Calculated properties

When Ag16O5 (P-42m) is calculated with r²SCAN, the theoretical energy gap is 0.0 eV.
When Na3B7O12 (P-1, no. 2) is calculated with r²SCAN, the crystallographic density Dx is 2.40 g/cm^3, the E_compound − E_competing phases is -6 meV per atom and the E_coh per atom is 6.21 eV per atom. In the lab, (Na2O)0.30(B2O3)0.70 (alloy, amorphous) shows a density of 2.34 g/cm³ (annealed glass, batch composition, Archimedes in kerosene).
We ran r2SCAN+rVV10 on LiSbTeO6 (P312, no. 149) and found that its cell volume per atom is 12 Å³ per atom.
We ran PBEsol on α-titanium (P63/mmc, no. 194) and found that its min. optical phonon freq. at Γ (imag. as negative) is 128.0 1/cm, its ρab (phonon-limited, 300 K) is 52.78 micro-ohm cm, its phonon resistivity ρph parallel to c at room temperature is 50.66 micro-ohm cm, its λ is 0.652 and its electronic mean free path ℓ at room temperature is 2.525 nm. Experiment gives it a resistivity of 45.35 μΩ cm (single crystal, in the basal plane, 273 K), a resistivity of 48 μΩ cm (single crystal, along c, 273 K) and an electron–phonon coupling constant of 0.38 (empirical, from tunnelling, Tc and specific heat).